Q: What does HSE06 give for hexagonal YVO$_3$ (space group P6$_3$cm)?
A: The theoretical band gap is 2.3 eV.
In the lab, YVO3 (orthorhombic perovskite, G-type spin and C-type orbital order, Pnma) shows a band gap of 1.5 eV (single crystal, 10 K, reflectivity with Kramers-Kronig analysis).

Q: What does LDA give for rhombohedral Te$_2$As$_2$S (space group R$\bar{3}$m) (at 2 GPa)?
A: The theoretical band gap is 0.3 eV.

Q: What does r2SCAN give for tetragonal Sr$_2$Cu$_3$AgGe$_4$ (space group P$\bar{4}$m2)?
A: The theoretical band gap is 0.0 eV.

Q: What does HSE06 give for a randomly substituted solid solution of La$_3$Ir$_{0.375}$Ta$_{0.625}$O$_7$ (space group Cmcm)?
A: The theoretical band gap is 1.8 eV.